Calculated properties

## BiCu3S3 [P212121], Cu vacancy, site 4a at 0.13 0.36 0.91
r²SCAN with HSE06 band edges results
transition level ε(0/-1) measured from the VBM: 0.07 eV
transition level ε(0/-1) measured down from the CBM: 1.64 eV

## P63/mcm Ti5Si3(10-10) on Fd-3m Gd2Ti2O7(110)
r²SCAN+rVV10 results
remark: this method failed a lab check: work of separation
separation work: 1.95 J m-2

## Cu2ZnSiTe3S [Cm], electrons
HSE06 with spin–orbit coupling results
thermoelectric power at 900 K and a carrier density of 1e+18 cm⁻³: -504 μV K⁻¹
thermoelectric power at 900 K and a carrier density of 1e+19 cm⁻³: -314 μV K⁻¹
thermoelectric power at 900 K and a carrier density of 1e+20 cm⁻³: -158 μV K⁻¹

## Cd2GeTe4 [P-42m, No. 111]
HSE results
calculated VBM–CBM gap: 1.04 eV

## Ag3NSeO3 [R3c, No. 161], N 1s core-level photoemission
HSE results
binding energy with respect to the top of the valence band: 395.78 eV

## Cd2HgBeS4 [R3m, No. 160]
r²SCAN-L results
average electron effective mass: 0.15 m_0

## Sn6V6Gd [P6/mmm, No. 191]
r²SCAN results
magnetic polarization J: 0.23 T
DOS spin polarization at EF: 15 %
experimental value: saturation moment per atom = 0.5385 μB (MgFe6Ge6-type hexagonal, single crystal, in a saturating field, 2 K, isothermal magnetisation)

## Ga3RhSc2 [Fmmm, No. 69]
r²SCAN results
product of resistivity and electron mean free path along the least favourable axis: 30.4 ×10⁻¹⁶ Ω m²

## kotulskite (palladium monotelluride) [P6_3/mmc, No. 194]
r²SCAN results
C11: 137 GPa
C12: 106 GPa
C13: 78.0 GPa
C33: 148 GPa
C44: 16.0 GPa

## NpNaK2Br6 [P2_1/c, No. 14]
r²SCAN+rVV10 shifted to the HSE06 gap results
refractive index at 589 nm for light polarized at 14° to a: 1.72
principal index of refraction at λ = 589 nm with vibration direction 47° from c: 1.73
index of refraction along b at a wavelength of 589 nm: 1.74

## AlTa5P2 [I4/mcm, No. 140]
r²SCAN results
product of resistivity and electron mean free path along the least favourable axis: 14.7 ×10⁻¹⁶ Ω m²

## InHf [C2/m, No. 12]
r²SCAN results
reflectivity at 450 nm: 54 %
reflectivity at 550 nm: 55 %
reflectivity at 633 nm: 55 %
reflectivity at 650 nm: 55 %